DFT results

## ZnMnGeO4 in P4322
r2SCAN+U+rVV10 results
incompressibility: 178 GPa

## magnesium yttrium oxide (MgY2O4) in Cmce
DD-PBE0 results
computed smallest direct gap: 6.469 eV

## manganese iron aluminum boride (Mn2FeAl2B2) in Cmmm
PBEsol results
volume: 9.6 Å^3/atom

## NdGa2(10-12)/LaCuOSe(100) interface
r2SCAN+rVV10 results
smallest cross-interface atomic separation: 2.32 Å
interfacial dipole shift: 0.0761 eV

## L12-ordered CoPt3, (110) plane strained biaxially by +2%
PBEsol+SOC results
density of states N(E) averaged over approximately EF ± 0.2 eV: 1.438 states/eV per atom
maximum spin magnetic moment on a single atom: 1.896 Bohr magnetons
largest orbital moment magnitude on any atom: 0.064 Bohr magnetons
experimental value: unstrained CoPt3 (Pm-3m): ordered moment = 1.64 μB (for Co, polarized neutron diffraction)

## intermetallic Y5RuPd4 in P4/mmm
r²SCAN results
G-modulus: 38.8 GPa
tensile modulus: 103 GPa
Poisson ratio: 0.33
ρ: 7.68 g/cc
K: 101 GPa
universal anisotropy factor AU: 0.17

## CsSbS2 in P21/c, free carriers (electrons)
HSE06 + SOC results
Seebeck coefficient at 600 K and a carrier concentration of 1e+18 cm⁻³: -605 uV/K
Seebeck coefficient at 600 K and a carrier concentration of 1e+19 cm⁻³: -407 uV/K
Seebeck coefficient at 600 K and a carrier concentration of 1e+20 cm⁻³: -210 uV/K
Seebeck coefficient at 600 K and a carrier concentration of 1e+21 cm⁻³: -34 uV/K

## erbium titanium germanide (ErTiGe) in P4/nmm, (100) surface plane, terminated by ErTiGe over ErTiGe
r²SCAN results
E_vac − EF: 3.57 eV

## La4SiPBr2 in P2/m
r2SCAN+rVV10 results
plasma energy ħω_p: 3.17 eV
Fermi velocity vF (rms): 4.91 ×10⁵ m/s
product of resistivity and mean free path: 25.7 ×10⁻¹⁶ Ω m²
smallest principal plasma frequency: 2.24 eV
maximum Drude plasma frequency: 3.62 eV
ρ0λ along the best axis: 20.3 ×10⁻¹⁶ Ω m²

## C4H7CdN3O6S in P-1
r2SCAN+rVV10 results
B/G: 2.67
longitudinal wave velocity: 3.99 km s⁻¹
speed of sound (transverse waves): 1.99 km s⁻¹
mean sound speed: 2.24 km s⁻¹
Debye temp.: 306 K
theoretical minimum κL: 0.94 W m-1 K-1

## amorphous Nb79Ti21 oxide
r²SCAN results
remark: a learned potential made the glass
static dielectric constant: 26.095

## Mg2HgSe2Te in Cmc21
PBEsol results
formation energy per atom: -0.79 eV atom⁻¹

## zinc-blende InAs, point defect La_In, optimal growth conditions for forming the defect
r2SCAN+rVV10 with HSE06 band edges results
defect formation energy with EF halfway between the VBM and CBM: 2.09 eV

## MgGaCrO4 in P4122
r2SCAN+U results
C11: 345 GPa
C12: 108 GPa
C13: 146 GPa
C33: 301 GPa
C44: 115 GPa
C66: 80.7 GPa

## BaCu2GeS4 in P3121, point defect v_Ba, optimal growth conditions for forming the defect
r2SCAN with HSE06 band edges results
remark: further charges may be stable
defect formation energy with EF halfway between the VBM and CBM: 1.07 eV

## Co2C in Pnnm
r²SCAN results
average Bader charge of Co: 0.52 e
average Bader charge of C: -1.03 e

## FeCSi in C2/m
MACE-MPA-0 (machine-learned potential) results
remark: not the ground state; doubtful: it relaxed to a cell whose proportions differ from the given one's by over 8%
incompressibility: 115 GPa

## zircon (ZrSiO4), v_Si-v_O pair
HSE06 results
remark: v_O–v_Si can rearrange into a lower defect
total magnetic moment in charge state -2: 0 Bohr magnetons
total magnetic moment in charge state -3: 1 Bohr magnetons

## LiTa3Ru4 in I4/mmm
r²SCAN results
magnetic moment per atom: 0.00 μB per atom

## B1 ScS, +3.6% [110] uniaxial strain
r2SCAN-L results
volume: 17.8 Å^3/atom
experimental value: unstrained ScS (Fm-3m): volume = 17.23 Å³/atom (diffraction)

## chalcopyrite CdSnAs2 in I-42d, In substituting for Cd, 25% In
PBEsol results
computed occupied-unoccupied gap: 0.000 eV

## yttrium hafnium nitride (Y3HfN4) in Cmmm
r²SCAN results
G-modulus: 147 GPa
tensile modulus: 353 GPa
Poisson ratio: 0.20
ρ: 7.60 g/cc
K: 196 GPa
universal anisotropy factor AU: 0.01

## Y2TeSe2 in Immm, point defect Te_i, optimal growth conditions for forming the defect
r2SCAN+rVV10 with HSE06 band edges results
remark: further charges may be stable
formation energy in the -2 charge state with the Fermi level at the valence band maximum: 4.15 eV

## actinium hafnium iridium oxide (AcHfIrO6) in P312
r²SCAN results
formation energy per atom: -2.59 eV atom⁻¹